Computed values

## RbRuBrF5 (space group P21/m)
DFT-r2SCAN results
largest atomic moment: 1.51 μB
magnetisation: 0.00 T
lead of parallel spins over the best other order: -26 meV per magnetic atom

## O3-NaRhO2
DFT-PBEsol results
elastic constant C33: 163.2 GPa
elastic constant C44: 56.27 GPa
Poisson's ratio (Hill average): 0.272
longitudinal speed of sound in a polycrystal: 6.034 km/s
transverse speed of sound in a polycrystal: 3.377 km/s
elastic Debye temperature: 507.7 K

## TiRuAgGa (space group I-4m2), lattice fixed to that of TiRuAgAl
PET-MAD-S 1.6 (machine-learned potential) results
elastic constant C44: 63.28 GPa
Poisson's ratio (Hill average): 0.378

## alpha-aluminium, +1% strain applied along the [110] axis
RPBE results
volume: 17 Å³ per atom
observed: unstrained Al (Fm-3m): volume = 16.60 Å³/atom (diffraction)